First-principles data

[DFT-r2SCAN] YLa3S4 (space group No. 12): hull distance = 7 meV per atom, cohesive energy E_c = 5.85 eV per atom, total DOS at the Fermi energy = 0.53 per eV per atom, unrenormalised electronic heat capacity coefficient = 10.00 mJ/(mol K²), calculated density = 5.40 g/cm³
[PBEsol+DMFT] hexagonal molybdenum phosphide (MoP): electronic specific-heat coefficient γ = 2.000 mJ/(mol K²); vs expt.: Sommerfeld coefficient = 2.38 mJ/(mol K²) (from the heat capacity, on a single crystal)
[PBEsol+DMFT] Ni2MgP2 (space group No. 139): electronic specific-heat coefficient γ = 5.515 mJ/(mol K²)
[DFT-r2SCAN] LuInN2 (space group I41/amd): softest optical mode frequency at q = 0 (negative if unstable) = 117.7 cm⁻¹, directionally averaged linear coefficient of thermal expansion (CTE) at 300 K = 8.792 10⁻⁶/K, α_⊥c(300 K) = 9.454 10⁻⁶/K, c-axis coefficient of thermal expansion (CTE) at 300 K = 7.469 10⁻⁶/K, macroscopic Grüneisen parameter at 300 K = 1.841, constant-pressure heat capacity at 300 K = 84.16 J/(mol K)
[r²SCAN+U] SnCr2RbO8 (space group No. 12): hull distance = 81 meV per atom, total DOS at the Fermi energy = 0.24 per eV per atom, unrenormalised electronic heat capacity coefficient = 6.8 mJ/(mol K²), calculated density = 3.66 g/cm³, formation energy per atom including spin-orbit coupling = -1.832 eV per atom
[DFT-r2SCAN] AlPuB4 (space group No. 55): hull distance = 19 meV per atom, cohesive energy E_c = 5.75 eV per atom, total DOS at the Fermi energy = 0.11 per eV per atom, unrenormalised electronic heat capacity coefficient = 1.56 mJ/(mol K²), calculated density = 8.49 g/cm³, formation energy per atom including spin-orbit coupling = -0.488 eV per atom
[PBEsol+DMFT] CoRhYP2 (space group No. 119) (remark: not the ground state): electronic specific-heat coefficient γ = 15.570 mJ/(mol K²)
[DFT-r2SCAN] Rh4ZrSr2Sb3 (space group No. 115): hull distance = 91 meV per atom, cohesive energy E_c = 4.71 eV per atom, total DOS at the Fermi energy = 0.52 per eV per atom, unrenormalised electronic heat capacity coefficient = 12.2 mJ/(mol K²), calculated density = 7.92 g/cm³, formation energy per atom including spin-orbit coupling = -0.837 eV per atom